According to r2SCAN meta-GGA, Yb3Sn5 (Cmcm) has a plasma frequency of 2.60 eV, a rms Fermi velocity of 3.45 ×10⁵ m/s, a resistivity times mean free path of 27.2 ×10⁻¹⁶ Ω m², a lowest plasma frequency of 2.30 eV, a highest plasma frequency of 2.85 eV and a resistivity times mean free path along best axis of 24.3 ×10⁻¹⁶ Ω m².

At the r2SCAN meta-GGA level, MgSnBi2 (I-42d) shows a density of 6.16 g/cm³ and a states at Fermi level of 0.003 per eV per atom.

According to DFT (PBEsol), Br6MgNa2Sn (R3) has a computed smallest direct gap of 3.103 eV.

According to r2SCAN meta-GGA, B2H8Yb (Fddd) has an electron mass (along b) of 0.38 m_e, an electron mass (along a) of 0.46 m_e and an electron mass (along c) of 0.93 m_e.

At the r2SCAN meta-GGA level, a (11-1)-oriented surface of HfO24Sr8Zr7 (P-1) shows a surface energy of 1.35 J/m².

At the r2SCAN meta-GGA level, CaGe2O10SrTi2 (P21) shows an electrons per atom (filled shells, Ti 3d) of 1.9, a band centre from the valence band top (filled shells, Ti 3d) of -2.92 eV, an electrons per atom (filled shells, Ge 4s) of 0.5, a band centre from the valence band top (filled shells, Ge 4s) of -6.85 eV, an electrons per atom (filled shells, Ge 4p) of 1.0 and a band centre from the valence band top (filled shells, Ge 4p) of -3.99 eV.

According to r2SCAN meta-GGA, AsLaO3 (P21/c) (temp. 600 K) has a frequency below which heat is carried in 100 nm grains (50%) of 55 cm-1 and a frequency below which heat is carried in 100 nm grains (90%) of 245 cm-1.

According to r2SCAN+U+rVV10, CrF5 (P21) has a hole mass (along a) of 4.9 m_e.

At the r2SCAN meta-GGA level, a (010)-oriented surface of AsCl4Cs10PS8 (Imm2) shows a surface energy of 0.18 J/m².

Experimentally, AgAlO2 (P63/mmc) has a volume of 11.09 Å³/atom (diffraction). According to r2SCAN meta-GGA, delafossite AgAlO2 (R-3m) has a volume of 11.0 Å³ per atom.

According to HSE06 hybrid DFT, GeH2K3NO3 (P-1) has a computed band gap of 5.00 eV.

According to HSE06 hybrid DFT, Cs2KLa3Te6 (C2/m) (using the Cs2KAc3Te6 cell parameters) has a computed band gap of 2.44 eV.

At the r2SCAN+rVV10 and r2SCAN level, AgGaSTe (Cc) (remark: signs depend on the cell's orientation) shows a piezoelectric stress coefficient (e11) of -0.07 C/m², a piezoelectric stress coefficient (e12) of 0.06 C/m², a piezoelectric stress coefficient (e13) of 0.05 C/m², a piezoelectric stress coefficient (e15) of -0.20 C/m², a piezoelectric stress coefficient (e24) of 0.22 C/m² and a piezoelectric stress coefficient (e26) of 0.08 C/m².

At the r2SCAN+rVV10 level, Pb5Sn3Br16 (Cm) shows an electrons per atom (filled shells, Pb 6s) of 2.0, a band centre from the valence band top (filled shells, Pb 6s) of -6.85 eV, an electrons per atom (filled shells, Pb 6p) of 1.4, an electrons per atom (filled shells, Sn 5s) of 2.0, a band centre from the valence band top (filled shells, Sn 5s) of -4.80 eV and an electrons per atom (filled shells, Sn 5p) of 1.4.

At the r2SCAN+U level, Sr2FeUO6 (P21/c) shows a mean on site force constant (Sr) of 104 N/m, a mean on site force constant (Fe) of 140 N/m, a mean on site force constant (U) of 681 N/m and a mean on site force constant (O) of 145 N/m.

At the r2SCAN meta-GGA level, Ba3Hf2O7 (I4/mmm) shows an isochoric specific heat at 298 K of 0.288 J/(g K).

According to r2SCAN meta-GGA, CsCuK2O2 (I4/mmm) has an electron effective mass of 0.89 electron masses.

According to r2SCAN+U, a random substitutional alloy of Ca0.375Y0.625VO3 (Pnma) has a mean nearest neighbour distances (Ca–O) of 2.49 Å and a mean nearest neighbour distances (Y–O) of 2.42 Å.

At the r2SCAN with HSE06 band edges level, Y vacancy in Y4Ti3GeO14 (R-3m) (site 3a at 0 0 0) shows a zero phonon line (electron capture at charge +3) of 3.68 eV.

At the r2SCAN+U level, Ba2ClF7MnNi (P21/m) shows an effective density of valence states at 300 K of 7.5e+20 per cm³, a distance to the next valence band of its spin of 0.00 eV and a distance to the valence top of the other spin of 1.59 eV.

According to r2SCAN meta-GGA, BaF7Ta (P21/c) has an energy above hull of 63 meV/atom, a cohesive energy of 5.58 eV/atom, a density of 4.96 g/cm³ and a formation energy with spin-orbit coupling of -3.786 eV/atom.

At the DFT (PBEsol) level, the (110) surface of FeAsSe (P21/c) (11.8 Å film) (remark: doubtful) shows a surface energy of 1.68 J/m².

According to r2SCAN meta-GGA, a neutral native Mn interstitial in BaMnO8S2 (R-3) (36-atom cell, μi = μi(pure element)) (remark: doubtful: two programs disagree under PBEsol) has a formation energy of 2.88 eV.

According to r2SCAN+U, NiO8S2Sr (R-3) has an isochoric specific heat at 298 K of 0.580 J/(g K).